Calculated properties

Crystal  Symmetry  System  Theory  Remark  Result  experimental value
NiPt9Al2  P4/mmm  -  r2SCAN with spin–orbit coupling  -  spin part of the magnetisation 0.13 T  -
Hf5Co4Cu  P4/mmm  -  r2SCAN meta-GGA  -  total DOS at the Fermi energy calculated with SOC 0.43 per eV per atom; binding energy per atom relative to free atoms (SOC included) 5.61 eV/atom  -
Ba2Si  Pnma  -  r2SCAN with spin–orbit coupling  The undoped crystal's own electrons and holes change the coefficient by 10 μV/K or more up to 10¹⁸ per cm³ at 300 K, up to 10¹⁹ at 600 K and up to 10²⁰ at 900 K, and the second set's often at heavier doping and lower temperature too. Those values, of which some even have their sign reversed, hang on the gap, and on giving electrons and holes the same relaxation time. r2SCAN usually makes a gap too narrow. HSE06 gives these bands a gap of 0.32 eV  intrinsic thermopower at room temperature -38 uV/K; intrinsic thermopower at 600 K -18 uV/K  -
stannite-type copper manganese tin selenide(103)  -  terminated by Se over Mn, from the bulk band edges  r2SCAN meta-GGA  -  CBM depth below vacuum 5.51 eV  -
alphaII-vanadyl phosphate  -  Li interstitial  r2SCAN+rVV10 with HSE06 band edges  -  PL FWHM (300 K, hole capture, initial charge 0) 0.48 eV  -
HfCo$_4$Ir  F$\bar{4}$3m, No. 216  -  r2SCAN meta-GGA  -  DOS(E$_F$) 0.72 per eV per atom  -
NaAgVBr6  C2  -  r2SCAN+U+rVV10 shifted to the HSE06 gap  -  refractive index at 589 nm in a direction 33° from the a axis 1.77; b-axis refractive index at 589 nm 2.32; refractive index at 589 nm at 36° to the c axis 2.70  -
Pt2Si  P-62m  (0001) surface, ending in Pt3Si2 over Pt3Si and, on the other side, ending in Pt3Si over Pt3Si2  r2SCAN meta-GGA  -  surface energy averaged over both terminations 1.65 J/m2; isotropic part of the mean tensile surface stress 2.3 N/m  -
Cu$_3$NbSe$_2$S$_2$  Cmm2, No. 35  self-localized electron  r2SCAN meta-GGA  no self-trapped carrier was found  polaron self-trapping energy 0.00 eV  -
Ni$_3$Sn$_2$  R$\bar{3}$m, No. 166  -  r2SCAN meta-GGA  -  ρλ product along the least favorable axis 21.6 ×10⁻¹⁶ Ω m²  -
La$_2$Ag$_3$Zn$_4$Ga  P$\bar{4}$m2, No. 115  -  r2SCAN meta-GGA  -  shear modulus 11.4 GPa; elastic modulus (E) 32.6 GPa; lateral contraction ratio ν 0.43; ρ$_{calc}$ 7.48 g/cm³; B 76.5 GPa; universal elastic anisotropy index 2.4  -
InGaI$_6$  C2, No. 5  -  r2SCAN+D3(BJ)  -  lowest zone-center optical phonon frequency (negative if imaginary) 44.18 1/cm  -
AgVOF$_4$  P2$_1$/c, No. 14  -  an optimally tuned hybrid (PBE-based, with a spin-orbit correction)  -  offset of the lowest direct gap above the band gap, calculated with the optimally tuned hybrid 0.00 eV  -
InSnI3  C2/m  (110) surface, 17.2 Å film  SOGGA  -  calculated band gap 1.67 eV  -
CsCl-type ZrIr(100)  -  terminated by a half-occupied layer of Ir over Zr  r2SCAN meta-GGA  -  WF 4.35 eV  -
B2S3  Cmc21  +0.5% uniaxial strain along [100]  r2SCAN meta-GGA  -  calculated band gap 2.45 eV  unstrained B2S3 (phase not stated): band gap 3.7 eV
Sr$_3$Ca$_2$Pd$_2$  C2/m, No. 12  -  r2SCAN meta-GGA  -  real permittivity ε′ at 633 nm -7.6; imaginary relative permittivity (2nk) at 633 nm 7.2  -
Ti$_5$Nb$_4$Ir  P4/mmm, No. 123  -  DFT (PBEsol)  -  volume per atom 16.3 Å³/atom  -
HfNb$_3$Mn$_8$  Cm, No. 8  -  r2SCAN meta-GGA  -  stiffness coefficient c$_{46}$ 0.5 GPa  -
HgCd$_2$Zn$_2$  R$\bar{3}$m, No. 166  -  r2SCAN+rVV10  -  ΔH$_f$ 0.11 eV/atom  -
Ni3In  Pm-3m  -  optB86b-vdW  -  net magnetization 0.18 μ_B/atom  -
NbV$_3$O$_8$  Cm, No. 8  -  r2SCAN+U  -  E_above_hull 30 meV/atom; ρ$_{calc}$ 4.25 g/cm³  -
InAl3S4  P63mc  +2% biaxial strain in the (0001) plane  HSE06+D3  -  calculated minimum direct band gap 2.822 eV; E(ε) − E(0) 7.136 meV/atom; average in-plane stress (σ$_{xx}$ + σ$_{yy}$)/2 (tensile > 0) 2.415 GPa  -
Rh$_4$Co  C2/m, No. 12  -  PBEsol+DMFT  -  largest local d moment surviving at long times in the paramagnet 0.916 Bohr magnetons; maximum short-time (τ = 0) d-shell moment 1.728 Bohr magnetons; quasiparticle mass enhancement 1.673  -
ScAuGa  C2/m  -  DFT (PBEsol)  -  ΔH$_f$ -0.76 eV/atom  -
EuGe(BO$_3$)$_2$  R$\bar{3}$, No. 148  -  r2SCAN meta-GGA  -  E_above_hull 46 meV/atom; cohesive energy 6.10 eV/atom; ρ$_{calc}$ 5.26 g/cm³  -
YZrIr$_2$Al  I$\bar{4}$m2, No. 119  uniaxially strained by -2.4% along [001]  PET-OMat-S (machine-learned potential)  -  volume per atom 20.0 Å³/atom  -
strontium gallium tantalate  I4/m, No. 87  -  PBE0  -  calculated band gap 6.51 eV  -
HfMoSnS$_6$  Cm, No. 8  -  r2SCAN+D3(BJ)  -  volume per atom 21.1 Å³/atom  -
niobium arsenide  I4$_1$md, No. 109  (110) in-plane biaxial strain of +1%  HISS  -  volume per atom 17.4 Å³/atom  unstrained NbAs (I41md): volume 17.39 Å³/atom (diffraction)
TaNiSi  Pnma, No. 62  -  r2SCAN meta-GGA  -  R at λ = 450 nm 47 %; R at λ = 550 nm 48 %; R at λ = 633 nm 50 %; R at λ = 650 nm 50 %  -
VMo2CrO6  R3  at 2 GPa  r2SCAN meta-GGA  -  lowest zone-center optical phonon frequency (negative if imaginary) 166.4 1/cm  -